{"compound": "zinc-blende CdTe", "space_group": "F-43m", "system": "+3% biaxial strain in the (001) plane", "observed": "unstrained CdTe (F-43m): volume = 34.01 Å³/atom (diffraction)", "method": "PBE", "volume [Å³ per atom]": 37.0}
{"compound": "Lu2RhIr", "space_group": "Fm-3m", "method": "r2SCAN", "volume [Å³ per atom]": 18.5}
{"compound": "half-Heusler NiZnSb", "method": "PBE", "volume [Å³ per atom]": 17.6}
{"compound": "MgF2", "space_group": "P-31m", "observed": "MgF2 (P42/mnm): volume = 10.87 Å³/atom (diffraction)", "method": "r2SCAN", "volume [Å³ per atom]": 10.7}
{"compound": "NbC", "space_group": "P-6m2", "observed": "NbC (Fm-3m): volume = 11.16 Å³/atom (diffraction)", "method": "PBE", "volume [Å³ per atom]": 11.6}
{"compound": "Li10Zn4O9", "space_group": "P42/nmc", "method": "r2SCAN", "volume [Å³ per atom]": 9.4}
{"compound": "BaBe2As2", "space_group": "I4/mmm", "method": "r2SCAN+rVV10", "volume [Å³ per atom]": 19.6}
{"compound": "BaY2ZnO5", "space_group": "Pnma", "observed": "volume = 13.81 Å³/atom (diffraction)", "method": "r2SCAN", "volume [Å³ per atom]": 13.8}